We ran r2SCAN meta-GGA on rhombohedral Sr3YIrO6 (R-3c, No. 167) and found that its effective mass of electrons is 1.40 m_e.
When SrSi2 (I41/amd) is measured, the formation enthalpy is -120.9 kJ/mol, or -0.4177 eV/atom (298 K, Knudsen effusion mass spectrometry and weight loss). When hexagonal SrSi2 (P63/mmc, No. 194) is calculated with r2SCAN meta-GGA, the ΔH_f is -0.39 eV/atom.
When SrAg6In4 (P-6) is calculated with r2SCAN meta-GGA, the ρλ product along the least favorable axis is 15.2 ×10⁻¹⁶ Ω m².
When the Pt (111)–monolayer ZrSe2 interface is calculated with r2SCAN+rVV10 (remark: the sheet didn't stay whole), the unrelaxed work of adhesion is 1.37 J/m², the interlayer spacing at the contact is 2.41 Å, the contact work function is 5.83 eV and the vacuum level shift on adding the 2D layer is -0.710 eV.
When hexagonal LaRu3B2 (P6/mmm, No. 191) is calculated with r2SCAN meta-GGA, the dω/dP of the highest-frequency phonon is 5.5 cm-1/GPa, the −∂ln ν/∂ln V for the topmost phonon mode is 2.10, the minimum mode Grüneisen parameter for frequencies at or above 50 cm-1 is -0.5 and the modulus of volume elasticity is 221 GPa.
When Al incorporated on the Ga sublattice (Al_Ga) (site 2 of 5) in orthorhombic Ba2CuGa7 (Cmm2, No. 35) (substitution level 1/21) is calculated with r2SCAN meta-GGA, the unit-cell edge length a is 6.346 Å, the cell parameter along the b axis is 6.355 Å, the lattice constant c is 10.85 Å, the avg. dopant–NN distance (5 neighbors) is 2.684 Å and the volume change per atom is 0.258 %.
When rhombohedral Sr3LaRhO6 (R-3c, No. 167) (evaluated at temperature T = 300 K) is calculated with r2SCAN meta-GGA, the lattice thermal conductivity (κ_l) along [100] is 3.0 W/m-K, the κ_L along b is 3.0 W/m-K and the κ_L along c is 4.8 W/m-K.
When orthorhombic BaSr3Mg4Bi4S2 (Amm2, No. 38) is calculated with r2SCAN meta-GGA, the ΔH_f is -1.13 eV/atom.